Calculated properties

As measured, unstrained MgBi2O6 (trirutile, P42/mnm) has a band gap of 1.66 eV (powder, UV-Vis diffuse reflectance).
Q: What does HSE06 give for MgBi2O6 (magnesium bismuth oxide) [P42/mnm] (-0.5% (001) biaxial strain)?
A: The theoretical Eg^dir is 1.229 eV, the E_strain is 0.471 meV/atom and the mean in-plane stress (negative in compression) is -1.184 GPa.

Q: What does r2SCAN give for HfSnO4 (hafnium tin oxide) [Cmmm]?
A: The theoretical Eg^dir is 3.054 eV.

Q: What does LDA give for KAg2AsO4 [I222] (remark: doubtful: the gap is so narrow that the bands may be crossed or inverted)?
A: The theoretical Eg^dir is 1.095 eV.

Q: What does evGW0@r2SCAN give for ScZnAlO4 (scandium zinc aluminum oxide) [Imma] (constrained to the ScZnGaO4 lattice)?
A: The theoretical Eg^dir is 5.613 eV.

Measurements on unstrained Ga2Se3 (β, Cc) find a band gap of 1.98 eV (300 K, electrical).
Q: What does HSE12 give for Ga2Se3 (gallium selenide) [Cc] (constrained to the Ga2S3 lattice)?
A: The theoretical Eg^dir is 2.434 eV.

Task: estimate the rVV10 result for TiMo2S3Se3 [Cm] (remark: doubtful: the gap is so narrow that the bands may be crossed or inverted).
Answer: theoretical Eg^dir 0.207 eV

Q: What does QSGW give for CdZn2Se3 [P3m1] (at 1.5 GPa)?
A: The theoretical Eg^dir is 2.528 eV.

Task: estimate the HSE06 result for K2CuCoH6 (potassium copper cobalt hydride) [P-3m1].
Answer: theoretical Eg^dir 2.741 eV, isotropic shear modulus μ (Hill approximation) 15.22 GPa, modulus of elasticity (Hill average) 38.54 GPa, elastic constant C11 45.83 GPa, elastic constant C12 13.95 GPa and elastic constant C13 0.58 GPa

Task: estimate the PBEsol result for NaLuO2 (sodium lutetium oxide) [P63/mmc] (P = 2 GPa).
Answer: theoretical Eg^dir 3.514 eV

Q: What does HSE06 give for Ca2ZrSnO6 (calcium zirconium tin oxide) [Pmm2] (constrained to the Pb2ZrSnO6 lattice)?
A: The theoretical Eg^dir is 4.602 eV.

Experimentally, unstrained WO3 (P21/c) has a smallest direct gap of 3.5 eV (direct optical gap, photoelectrochemical).
Q: What does LDA give for ReO3-type WO3 (+2.25% [001]/[110] shear strain)?
A: The theoretical Eg^dir is 1.556 eV.

Experimentally, unstrained SnO2 (rutile, P42/mnm) has a band gap of 3.7 eV.
Q: What does GW (G0W0@PBEsol) give for rutile SnO2 [P42/mnm] (+0.75% shear strain between [110] and [001])?
A: The theoretical Eg^dir is 2.681 eV.

Task: estimate the HSE06 result for In5AsSb4 [I-4].
Answer: theoretical Eg^dir 0.271 eV

Q: What does PBEsol give for K2TlPO4 [Imm2] (-0.75% (001) biaxial strain)?
A: The theoretical Eg^dir is 3.722 eV.

Q: What does LDA give for LuMgNO [P4/mmm]?
A: The theoretical Eg^dir is 0.738 eV.

Task: estimate the r2SCAN+D4 result for CaZnAsI [R-3m] (+3.6% shear strain between [1-100] and [0001]).
Answer: theoretical Eg^dir 1.056 eV

Q: What does MVS give for YGaCO [R-3m] (uniaxial [1-100] strain of -1.5%)?
A: The theoretical Eg^dir is 2.067 eV.

Task: estimate the LDA result for TlNbOBr4 [C2] (+1.6% (010) biaxial strain).
Answer: theoretical Eg^dir 1.350 eV

Task: estimate the TM result for YGa6As7 (yttrium gallium arsenide) [R3m].
Answer: theoretical Eg^dir 0.563 eV

Q: What does HISS give for Mg2Hg2S3Se [R3m] ((11-20) biaxial strain, ε∥ = -3%, ε⊥ = 0)?
A: The theoretical Eg^dir is 1.588 eV, the E_strain is 19.68 meV/atom and the mean in-plane stress (negative in compression) is -4.471 GPa.

Task: estimate the GW (G0W0@HSE06) result for H4GeNCl3 [R3] (P = 0.5 GPa).
Answer: theoretical Eg^dir 4.538 eV

In experiments on ZrO2 (P21/c), the smallest direct gap is 5.3 eV (monoclinic, electron energy loss spectroscopy).
Q: What does HSE06 give for monoclinic ZrO2 [P21/c]?
A: The theoretical Eg^dir is 5.269 eV.

Task: estimate the HSE06+D3 result for C5H10N10O2 [P-1] (P = 0.5 GPa).
Answer: theoretical Eg^dir 4.671 eV and direction-averaged hole mass mh (harmonic mean) 4.259 mₑ

Q: What does LDA give for PdSe2Br2Cl4 [P-1] (at 2 GPa)?
A: The theoretical Eg^dir is 1.430 eV.